Al2BaSi2(101) (I4/mmm, tetragonal), 4.0 Å thick layer; PBEsol; electron work function 4.60 eV
Sn6Au2Mn(110) (Immm, orthorhombic), 11.1 Å thick layer; HSE06; calculated energy band gap 0.00 eV
AcLaAs2 (R-3m, rhombohedral); r2SCAN+rVV10; hull distance 7 meV per atom; cohesive energy Ec 5.35 eV per atom; mass per unit volume 6.86 g/cc; ΔHf (incl. SOC) -1.800 eV per atom
TaMnBa2S6 (Fm-3m, cubic); r2SCAN; intraband plasma frequency 2.56 eV; square root of the mean-square Fermi velocity 3.97 ×10⁵ m/s; electrical resistivity times electron MFP 37.1 ×10⁻¹⁶ Ω m²
monolayer WSSe (Se side down) on PtTe2; r2SCAN+rVV10; energy per unit area to separate the interface into unrelaxed slabs 0.281 J/m^2; interfacial spacing 3.57 Å; work function Φ of the contact 4.39 eV; ΔE_vac on adding the sheet 0.666 eV
simple cubic arsenic; r2SCAN; As 4s orbital occupancy per atom 1.8; band center ε_4s − EF of occupied As states -10.88 eV; As 4p orbital occupancy per atom 3.2; band center ε_4p − EF of occupied As states -3.92 eV
HfNaKBr6 (P-31c, trigonal); r2SCAN+rVV10; K 3p orbital occupancy per atom 6.0; barycentre of the filled part of the K 3p band referenced to the valence band edge Ev -11.74 eV; Hf 5d orbital occupancy per atom 2.5; Br 4p orbital occupancy per atom 5.5; barycentre of the filled part of the Br 4p band referenced to the valence band edge Ev -1.21 eV
CuRhNd (Pnma, orthorhombic); r2SCAN; mass per unit volume 9.05 g/cc; formation energy with respect to competing phases 57 meV per atom; Fermi-level density of states 0.45 per eV per atom
CaSr5O6(111) (C2/m, monoclinic), outermost layer Sr2O2, subsurface SrCaO2, from the bulk band edges; HSE06; surface ionization potential (IP) 4.59 eV
Ni2MgSb (Fm-3m, cubic); r2SCAN; Tc (μ* = 0.10) 2.0 K; Tc (μ* = 0.16) 0.80 K
manganese distannide (Fddd, orthorhombic); r2SCAN; (ρλ)_max (worst transport axis) 30.5 ×10⁻¹⁶ Ω m²
FeNi (Pmma); r2SCAN; Fe local moment 3.02 μB; Ni local moment 0.78 μB [experimental value: Fe0.5Ni0.5 (alloy, Fm-3m): ordered moment = 2.54 μB (single crystal, for Fe, 300 K, disordered, neutron scattering); FeNi (alloy, Fm-3m): ordered moment = 0.6 μB (for Ni, neutron diffuse scattering)]
amorphous hafnium aluminum oxide (Al/(Hf+Al) = 0.17); r2SCAN+rVV10 (remark: a learned potential made the glass); average Born dynamical charge of aluminum 2.99 e; average Born dynamical charge of hafnium 4.95 e; average Born dynamical charge of oxygen -2.41 e
InMnMgS4 (Imma, orthorhombic); r2SCAN + spin-orbit coupling; μ₀M_spin 0.32 T
In2SrGe2O8 (P-3, trigonal); r2SCAN; CBM effective mass 0.39 m_e
C10H8N2O2S2Sn (P-1, triclinic); r2SCAN+rVV10 shifted to the HSE06 gap; photon energy at which the direct absorption coefficient reaches 1 μm⁻¹ 3.45 eV; calculated energy difference ΔE (absorption onset minus band gap) 0.12 eV; photon energy at which the direct absorption coefficient reaches 10 μm⁻¹ 3.72 eV; α_dir(589 nm) 0.00 per μm; photovoltaic efficiency limit of a 0.5 μm film from direct optical transitions 1.4 %
Co8LaCa7N8 (P-4m2, tetragonal), double counting: fixed, bands: r2scan, kelvin: 600; r2SCAN+DMFT at 600 K with a fixed double counting, paramagnetic; gap in the paramagnetic DMFT spectral function 0.0 eV; largest persistent on-site moment along one axis in the paramagnetic DMFT solution 0.92 μB
Ni7Ba2F18 (P-1, triclinic); r2SCAN+U; modulus of rigidity 38.4 GPa; E 99.9 GPa; Poisson ratio (ν) 0.30; mass per unit volume 5.13 g/cc; bulk modulus 83.2 GPa; elastic anisotropy (universal index) 0.19
amorphous tantalum aluminum gallium oxide (Al/(Ta+Al+Ga) = 0.26, Ga/(Ta+Al+Ga) = 0.05); r2SCAN (remark: a learned potential made the glass); static relative permittivity εr 13.216
InSiS3 (C2/m, monoclinic), substitutional bromine on the sulfur site (Br_S), Wyckoff 4i, at 0.43 0 0.74 in direct coordinates; r2SCAN+rVV10 with HSE06 band edges (remark: further charges may be stable); charge-state transition level (-/+) referenced to the VBM 1.61 eV; charge-state transition level (-/+) under the CBM 0.68 eV
Ca2AlSbO6 (P21/c); r2SCAN; CBM effective mass 0.53 m_e
RhTiAs (F-43m, cubic); r2SCAN; hull distance 0.0 meV per atom; cohesive energy Ec 5.34 eV per atom; mass per unit volume 7.47 g/cc
anticotunnite dilithium oxide; r2SCAN; specific heat at constant volume at 298 K 1.77 kJ/(kg K)
Bi3Mn4O12(NO3) (P312); r2SCAN+U+rVV10; specific heat at constant volume at 298 K 0.373 kJ/(kg K)